Calculated properties

C4H6N4O3Se2 [P-1, no. 2], cell parameters taken from C4H6N4O3S2
functional: r2SCAN+D4
hole conductivity effective mass (directional harmonic mean): 4.091 m_e

Cu2F5 [P-1, no. 2]
functional: r2SCAN
modulus of elasticity in shear: 28.4 GPa
modulus of elasticity in tension: 71.7 GPa
Poisson's ratio ν: 0.26
ρ: 4.49 g/cc
hydrostatic bulk modulus: 44.6 GPa
AU: 3.2

Cs2ZrI2Br4 [I4/mmm, no. 139]
functional: r2SCAN+rVV10
electron density-of-states effective mass: 4.6 m_e
conduction band effective density of states Nc at 300 K: 2.5e+20 cm^-3
splitting between the lowest and second-lowest conduction bands: 0.00 eV
mh*: 1.3 m_e
mh* (DOS): 2.9 m_e
valence-band effective DOS at 300 K: 1.2e+20 cm^-3

cubic aluminum(111)/trigonal SrMg2As2(10-11) interface
functional: r2SCAN+rVV10
remark: this method failed a lab check: work of separation
ideal work of separation: 0.703 J/m2

LiBa4Ta3O12 [Im-3m]
functional: PBEsol
n at 193 nm: 1.861
193 nm extinction coefficient: 0.766
mean long-wavelength refractive index: 2.229
birefringence n∥ − n⊥ relative to the optic axis: 0.000

ZrTiCo2 [Cmcm]
functional: r2SCAN
average interband ε₂ between 800 and 2500 nm: 19

IrTe2 [C2/m, no. 12]
functional: r2SCAN
magnetic moment: 0.00 Bohr magnetons per atom

Sn2GeSi3N8 [R3m, no. 160], indium replacing tin (6-fold site), 1 out of 4
functional: LDA
remark: doubtful
net spin magnetic moment per cell: 0.012 μB
largest single-site spin moment (m_max): 0.002 μB

Ce2SeS2 [Immm]
functional: HSE06
calculated band gap: 2.85 eV

MnCo2Ge [Fm-3m], +1.5% biaxial strain in the (001) plane
functional: HSE06
calculated band gap: 0.00 eV
lab value: unstrained MnCo2Ge (L21 Heusler, Fm-3m): band gap = 0 eV (metallic, no gap)

GePbSi3C4Sn [P1, no. 1]
functional: PET-OMAD-S (machine-learned potential)
compression modulus: 137 GPa

Sc6RuTe2 [P-62m, no. 189]
functional: r2SCAN
E_form: -0.81 eV atom⁻¹